Computed values

BrCa2ClO2Zn in I4mm by PBEsol => enthalpy of formation -2.2 eV per atom
ZrSiC2 in P63mc by r2SCAN => calculated minimum vertical band gap 1.170 eV
MgNi2Bi4 in Cmcm by r²SCAN+rVV10 => shear modulus μ 20.4 GPa, modulus of elasticity 52.8 GPa, Poisson's ratio 0.29, crystal density 9.69 g/cm^3, hydrostatic bulk modulus 40.6 GPa, Ranganathan–Ostoja-Starzewski anisotropy index 1.9
Zr3Se4TeS in Cm by rVV10 => lowest ω_opt(Γ) (< 0 if imaginary) 61.57 cm-1
AgBr5CaK2 in Cmc21 by r²SCAN+rVV10 shifted to the HSE06 gap => refractive index at 589 nm for light polarized along a 1.82, refractive index n along [010] at λ = 589 nm 1.81, index of refraction along c at a wavelength of 589 nm 1.82
alpha-Al2O3 in R-3c, Ga(Al)-H(i) by HSE06 => magnetic moment (q = +1) 0 Bohr magnetons, magnetic moment (q = -1) 0 Bohr magnetons
NiO in R-3m, -0.75% strain applied along the [11-20] axis by WC+U => magnetization M 0.0 Bohr magnetons per atom
ordered Cd0.2Hg0.2Zn0.6Se in Imm2 by HSE06 => calculated minimum vertical band gap 1.450 eV
BaMoO6Pd in P312 by r²SCAN shifted to the HSE06 gap => n(E ⊥ c) at 589 nm 2.59, index of refraction along c at a wavelength of 589 nm 2.26
ordered GaSb0.5P0.5 in P-4m2 by HSE06 + SOC => intrinsic S at 600 K -219 uV/K, intrinsic S at 900 K -153 uV/K
zinc-blende BP in F-43m, -2.4% strain applied along the [001] axis by AM05 (remark: without LO-TO splitting) => highest phonon wavenumber at q = 0 (without LO–TO splitting) 825 cm-1; vs observed: unstrained BP (zinc blende, F-43m): highest zone-centre phonon = 794 cm⁻¹ (300 K, Raman scattering)
Rb2CoF4 in I4/mmm, at 300 K by r²SCAN+U => lattice thermal conductivity 2.4 W/(m·K), lattice thermal conductivity κ_pure of isotopically pure material 2.4 W/(m·K), lattice thermal conductivity at a grain size of 100 nm 1.8 W/(m·K), thermal diffusivity of the lattice 1.0 mm²/s, CV 2.26 MJ/(m³ K), heat-capacity-weighted phonon–phonon linewidth in per cent of frequency 5.3
In6MoO12 in R-3, V(In) by r²SCAN with HSE06 band edges (remark: further charges may be stable) => (3−/2+) transition level above the valence band 1.77 eV, (3−/2+) transition level below the conduction band 1.89 eV
IrMnO6 in C2 by r²SCAN+rVV10 => distance to the convex hull 345 meV/atom, cohesive energy per atom 4.34 eV per atom, crystal density 5.84 g/cm^3, formation energy with SOC -0.829 eV per atom, spin-orbit-corrected cohesive energy E_coh 4.26 eV per atom
CmCl3 in P63/m, +1.2% shear, axes [11-20] and [1-100] by r2SCAN => lowest ω_opt(Γ) (< 0 if imaginary) 63.83 cm-1
SnAs4Te7 in P-3m1 by r²SCAN shifted to the HSE06 gap + SOC => n(E ⊥ c) at 589 nm 4.00, index of refraction along c at a wavelength of 589 nm 4.89
AlMo6W5 in Immm by r2SCAN => ħω_p (intraband, unscreened) 4.19 eV, minimum Drude plasma frequency over polarization directions 3.69 eV, solar-weighted absorptance of an optically thick sample 37 %, visible light transmittance of a 10 nm film 17 %, width of the hyperbolic frequency range 0.00 eV, average interband ε₂ between 800 and 2500 nm 49
FeHfRhSc in P4mm by r2SCAN => number of electrons in occupied 3d states per Sc atom 1.8, band center ε_3d − EF of occupied Sc states -2.11 eV, number of electrons in occupied 5d states per Hf atom 3.0, band center ε_5d − EF of occupied Hf states -2.67 eV, number of electrons in occupied 3d states per Fe atom 7.0, band center ε_3d − EF of occupied Fe states -1.48 eV
SrZrN2 in R-3m by r²SCAN + SOC (remark: The undoped crystal's own electrons and holes change the coefficient by 10 μV/K or more up to 10¹⁸ per cm³ at 600 K and up to 10¹⁹ at 900 K, and the second set's often at heavier doping and lower temperature too. Those values, of which some even have their sign reversed, hang on the gap, and on giving electrons and holes the same relaxation time. r2SCAN usually makes a gap too narrow. HSE06 gives these bands a gap of 1.15 eV) => undoped Seebeck coefficient at 300 K in the density-of-states scattering model -348 uV/K, undoped Seebeck coefficient at 600 K in the density-of-states scattering model -296 uV/K, undoped Seebeck coefficient at 900 K in the density-of-states scattering model -266 uV/K
TiV5Cr6 in Immm by r2SCAN => number of electrons in occupied 3d states per Ti atom 2.9, band center ε_3d − EF of occupied Ti states -1.78 eV, number of electrons in occupied 3d states per V atom 3.9, band center ε_3d − EF of occupied V states -1.49 eV, number of electrons in occupied 3d states per Cr atom 5.2, band center ε_3d − EF of occupied Cr states -1.62 eV
MnNaO6Si2 clinopyroxene, at 600 kelvin by r²SCAN+U => median MFP of heat-carrying phonons 12 nm, thermal-conductivity-weighted median phonon group velocity 3.9 km s⁻¹, thermal-conductivity-weighted median phonon lifetime 3.0 ps
LiSr2Ge3 in Fmmm, holes by HSE06 + SOC => Seebeck coefficient α for a doping density of 1e+18/cm³ at 300 K -4 uV/K, Seebeck coefficient α for a doping density of 1e+19/cm³ at 300 K -4 uV/K, Seebeck coefficient α for a doping density of 1e+20/cm³ at 300 K -3 uV/K, Seebeck coefficient α for a doping density of 1e+21/cm³ at 300 K 4 uV/K
BiTaF8 in P21/m by r²SCAN shifted to the HSE06 gap + SOC => direct optical absorption onset E_onset at 1 μm⁻¹ 5.89 eV, calculated E_onset − Eg 0.05 eV, direct optical absorption onset E_onset at 10 μm⁻¹ 6.10 eV, direct-transition absorption coefficient α(589 nm) 0.00 per μm, ideal solar cell efficiency for a 0.5 μm thick absorber with direct absorption only 0.0 %
As2CaO8Sr2 in R-3m by r2SCAN => bulk modulus K 96 GPa